DFT results

r2SCAN meta-GGA predicts that Hf2ON2 [P1] has a mean Bader basin volume (Hf) of 10.4 Å³, a mean Bader basin volume (O) of 12.2 Å³ and a mean Bader basin volume (N) of 13.0 Å³.

r2SCAN meta-GGA gives ZrNbHgC [P-3m1] a plasma frequency of 3.85 eV, a rms Fermi velocity of 5.30 ×10⁵ m/s, a resistivity times mean free path of 18.2 ×10⁻¹⁶ Ω m², a lowest plasma frequency of 2.17 eV, a highest plasma frequency of 4.46 eV and a resistivity times mean free path along best axis of 13.7 ×10⁻¹⁶ Ω m².

r²SCAN+U+rVV10 shifted to the HSE06 gap gives Ti3SeBr7 [P3] a refractive index at long wavelengths of 2.23, an electronic permittivity of 4.98, a refractive index at 589 nm of 2.46, a birefringence at long wavelengths of 0.147, a birefringence at 589 nm of 0.291 and an onset of direct absorption at 1 per μm of 2.37 eV.

r2SCAN meta-GGA gives Pa2O5H2 [Cmmm] a distance to the next valence band of 0.37 eV.

r²SCANh predicts that BiIn24Al7N32 [P1] has a calculated band gap of 1.06 eV.

DD-RSH-CAM gives a Si atom occupying a Ga lattice site in Ga4ZnAs4S [R3m] (Wyckoff position 3a (0, 0, 0.6)) a transition level above valence band (+1/0) of 1.61 eV and a transition level below conduction band (+1/0) of 0.00 eV.

r2SCAN meta-GGA gives Sc2MgGa [P4/mmm] a volume of 20.4 Å³ per atom.

r²SCAN+rVV10 gives ZnSeBr [P2/m] a mean Bader basin volume (Zn) of 13.7 Å³, a mean Bader basin volume (Se) of 29.8 Å³ and a mean Bader basin volume (Br) of 34.7 Å³.

r²SCAN+rVV10 with HSE06 band edges predicts that AlSb (110)/PdS (100) has a valence offset (film less substrate) of 0.29 eV and a conduction offset (film less substrate) of 0.96 eV.

SCAN0 gives AlSr2AsO6 [Fm-3m] a volume of 10.5 Å³ per atom.

r²SCAN+DMFT at 600 K, paramagnetic gives bunsenite (nickel(II) oxide) (double counting: following, bands: r2scan, kelvin: 600) a gap of the paramagnet by DMFT of 4.96 eV and a paramagnet's largest lasting local moment along one axis by DMFT of 1.88 μB. In the lab, NiO (rocksalt, Fm-3m) shows a band gap of 3.8 eV (reflectance).

r²SCAN+SOC gives Ir2SrP2 [P3221] (remark: The undoped crystal's own electrons and holes change the coefficient by 10 μV/K or more up to 10¹⁸ per cm³ at 300 K, up to 10²⁰ at 600 K and up to 10²⁰ at 900 K, and the second set's often at heavier doping and lower temperature too. Those values, of which some even have their sign reversed, hang on the gap, and on giving electrons and holes the same relaxation time. r2SCAN usually makes a gap too narrow. HSE06 gives these bands a gap of 0.51 eV) a undoped Seebeck coefficient (300 K) of -73 μV/K, a undoped Seebeck coefficient (600 K) of -54 μV/K and a undoped Seebeck coefficient (900 K) of -54 μV/K.